Rb2Pb2O3 (space group I213)
functional: r2SCAN+rVV10
mass per unit volume: 6.48 g cm⁻³
formation energy with respect to competing phases: -57 meV/atom
cohesive energy E_c: 3.77 eV per atom

orthorhombic Cr5Li13O18 (space group Fdd2, orthorhombic)
functional: r2SCAN+U+rVV10
mass per unit volume: 3.61 g cm⁻³

Sr8PN3I4 (space group R-3m)
functional: DFT (r2SCAN)
total magnetic moment per atom: 0.00 Bohr magnetons per atom

Sc2Mo3O12 (space group Ia-3d)
functional: DFT (r2SCAN)
total magnetic moment per atom: 0.00 Bohr magnetons per atom

trigonal Zn2AsBr (space group P3m1, trigonal)
functional: DFT-PBEsol
mass per unit volume: 4.748 g cm⁻³
⟨d_NN⟩: 2.434 Å
lattice parameter a: 4.104 Å
unit-cell parameter c: 6.847 Å
first-shell ⟨d⟩ at the Zn site: 2.497 Å

cubic Mo2WRu (space group Fm-3m, cubic)
functional: DFT (r2SCAN)
lowest Γ-point phonon frequency excluding acoustic modes (imaginary reported as negative): -77.37 cm-1

orthorhombic SnPbS3 (space group Pnma, orthorhombic)
functional: hybrid DFT (HSE06)
calculated E_gap: 1.74 eV
measured: band gap = 1.05 eV (orthorhombic)

orthorhombic AlEr2Ge2 (space group Immm, orthorhombic)
functional: DFT (r2SCAN)
heat of formation: -0.81 eV per atom

Cs2Pt3Se4 (space group Fmmm)
functional: HSEsol
total magnetic moment per atom: 0.00 Bohr magnetons per atom

NiSi2 (space group Fm-3m)
functional: DFT (r2SCAN)
lowest Γ-point phonon frequency excluding acoustic modes (imaginary reported as negative): 318.2 cm-1

rhombohedral InBPSb (space group R3m, rhombohedral), under biaxial strain of -1.5% in the (0001) plane
functional: PET-OMat-S (machine-learned potential)
E_strain: 4.671 meV/atom
average in-plane stress (tensile positive): -2.309 GPa

L12 Pt3Y (space group Pm-3m, cubic), under biaxial strain of +1% in the (001) plane
functional: DFT-PBEsol
electrical resistivity at 300 K: 14.9 micro-ohm cm

Zr2SiN3Cl3 (space group P31m)
functional: hybrid DFT (HSE06)
calculated E_g (direct): 3.09 eV

orthorhombic thallium niobate (space group Ima2, orthorhombic)
functional: DD-r2SCANH with spin-orbit coupling
calculated E_gap: 1.90 eV

tetragonal NiBa2F6 (space group I4/mmm, tetragonal)
functional: DFT (r2SCAN)
max. atomic moment: 1.67 μ_B
μ_0M: 0.00 T
energetic preference for ferromagnetism over the lowest-lying alternative ordering: -77 meV per magnetic atom
measured: ordered moment = 1.9 μB (tetragonal, for Ni, 4.2 K)

hexagonal aluminum monoselenide (space group P6_3/mmc, hexagonal)
functional: r2SCAN+rVV10
calculated E_gap: 1.43 eV

cubic GaMnPt2 (space group Fm-3m, cubic)
functional: RPBE
D(E) averaged from about 0.2 eV below to about 0.2 eV above E_F: 0.504 states/eV per atom
average Fermi velocity: 6.586 10⁵ m/s
spin polarization around the Fermi energy: -15.22 %
largest atomic spin magnetic moment: 3.739 μ_B

MoReS4 (space group Cm), sheet, 1 layer
functional: PBE+D3(BJ)
cleavage energy E_cl: 0.58 J m-2

thortveitite (scandium disilicate)
functional: r2SCAN0
calculated E_g (direct): 7.78 eV
mass per unit volume: 3.44 g cm⁻³
formation energy with respect to competing phases: -35 meV/atom
measured: density = 3.39 g/cm³

orthorhombic GaNaCs2As2 (space group Ibam, orthorhombic)
functional: DFT (r2SCAN)
electronic contribution to the dielectric constant: 6.62

chromite (FeCr2O4), uniaxial [110] strain of -1%
functional: DFT-PBEsol
volume: 10.1 A^3/atom
measured: unstrained FeCr2O4 (Fd-3m): volume = 10.50 Å³/atom (diffraction)

tetragonal Bi2OS2 (space group P4/nmm, tetragonal)
functional: derived from perturbation theory for the dielectric response (r2SCAN)
in-plane birefringence: 0.000

CsLiCdTe2 (space group I-4m2)
functional: hybrid DFT (HSE06)
calculated E_g (direct): 2.36 eV

rhombohedral antimony (space group R-3m, rhombohedral), uniaxial [1-100] strain of +0.5%
functional: LDA (VWN)
remark: doubtful
D(E) averaged from about 0.2 eV below to about 0.2 eV above E_F: 0.076 states/eV per atom